Calculated properties

CNbTi (R3m) by r²SCAN+SOC (remark: doubtful: it includes the strain energy of another functional's geometry) -> formation energy from the elements -0.66 eV per atom
Pd4BC (I422) by PET-OMat-S (machine-learned potential) -> lowest Γ-point phonon frequency excluding acoustic modes (imaginary reported as negative) -191.5 cm⁻¹
CaGeLi2Se4 (I-4) by HSEsol -> calculated energy gap 3.03 eV
GaN2Y (P-4m2), (001) in-plane biaxial strain of -1% by r2SCAN meta-GGA -> volume per atom 14.6 Å³/atom
Zr5GaSb2 (I4/mcm) by DFT (PBE) -> ρ_calc 7.44 g cm⁻³, cohesive energy per atom 5.59 eV per atom, N(E_F) 0.57 per eV per atom
iridarsenite (IrAs2) (P21/c), (001) surface, 5.7 Å film by DFT (PBE) -> surface electron affinity 4.76 eV
NaCl-type gadolinium monosulfide by r2SCAN meta-GGA -> elongation of the equilibrium crystal habit 1, equilibrium crystal shape (ECS) flatness 1, Wulff area fraction of the main facet family 100 %, weighted surface energy of the Wulff shape 0.71 J m-2, E_f of a 5 nm nanoparticle -2.126 eV per atom, sphericity (Wulff construction) 0.81
Zr3Sn (I4/mmm) by r2SCAN meta-GGA -> ρ_calc 7.21 g cm⁻³, cohesive energy per atom 5.45 eV per atom, N(E_F) 0.84 per eV per atom
Be2F8K3Li (P-3m1) by r2SCAN meta-GGA -> ρ_calc 2.73 g cm⁻³, cohesive energy per atom 4.67 eV per atom
La3N6Nb2 (I4/mmm) by r2SCAN meta-GGA -> r2SCAN electron-phonon resistivity at room temperature in the lowest-resistivity direction 38.22 μΩ-cm, resistivity anisotropy ρ_max/ρ_min (r2SCAN) 62.37, r2SCAN electron-phonon resistivity at 77 K in the Ziman approximation 6.16 μΩ-cm, temperature coefficient of the phonon-limited resistivity at room temperature in r2SCAN 0.428 % per K, Drude relaxation time at room temperature (r2SCAN) 10.7 fs, unscreened plasma frequency ω_p from the r²SCAN functional 2.84 eV
Ac2BeO4 (P21/c) by r2SCAN meta-GGA (remark: without LO-TO splitting) -> highest phonon wavenumber at q = 0 (without LO–TO splitting) 808 cm⁻¹
Mo2O8PbTl2 (R-3m) by r2SCAN meta-GGA -> ρ_calc 6.81 g cm⁻³, energy above the convex hull of competing phases 25 meV/atom, cohesive energy per atom 4.94 eV per atom
gamma-CuI (F-43m) by r2SCAN meta-GGA -> volume per atom 27.3 Å³/atom [expt.: volume 29.08 Å³/atom (diffraction)]
Al3AsGaP3 (Cm), (001)-plane biaxial strain: +2%, cell clamped out of plane by DFT (PBEsol) -> calculated energy gap 1.32 eV
Li4Ni3Zn3 (R3m) by PET-OMat -> isochore slope dP/dT at room temperature computed with a machine-learned force field 4.79 MPa/K
SSeV, two-dimensional (2D) nanosheet, ε_biax = +1% in plane by DFT (PBEsol) -> calculated energy gap 0.00 eV
cubic cesium tin tribromide (Pm-3m), -2% axial strain in the [110] direction by HSE06@PBE -> calculated energy gap 1.18 eV
MgCd3O4 (Pm) by HSE06@PBE -> calculated energy gap 1.62 eV
OsTa2Tc2Zr (Pmma) by r2SCAN meta-GGA -> r2SCAN electron-phonon resistivity at room temperature in the lowest-resistivity direction 4.25 μΩ-cm
B2Mg3Ni7 (R-3m) by r2SCAN meta-GGA -> ρ_calc 6.02 g cm⁻³, energy above the convex hull of competing phases -18 meV/atom, cohesive energy per atom 4.47 eV per atom, N(E_F) 0.44 per eV per atom
LuCo2Sn (Fm-3m), double counting: fixed, kelvin: 600 by PBEsol+DMFT at 600 K with a fixed double counting -> magnetic-ion share of the DMFT DOS at the gap edge where that share is smaller (0 if gapless or if a wide band sets the gap) 0.0 %, mean persistent Co moment (DMFT) 0.6 Bohr magnetons
BrCl3K4 (Pm-3m) by HSE06 hybrid DFT (remark: doubtful: it includes the strain energy of another functional's geometry) -> energy relative to the composition-weighted average of KCl and KBr in their Fm-3m forms 7.673 meV/atom
FeLi2N2 (Ibam) by r²SCAN linear response -> magnon bandwidth from linear-response theory 314 meV, Weiss temperature from linear-response exchange parameters -1948 K, magnon velocity from linear response 117.1 km s⁻¹
CNNaO (R3m), external pressure of 2.5 GPa by PET-MAD-S 1.6 (machine-learned potential) -> volume per atom 12.9 Å³/atom [expt.: CNNaO (R3m) at ambient pressure: volume 13.93 Å³/atom (diffraction)]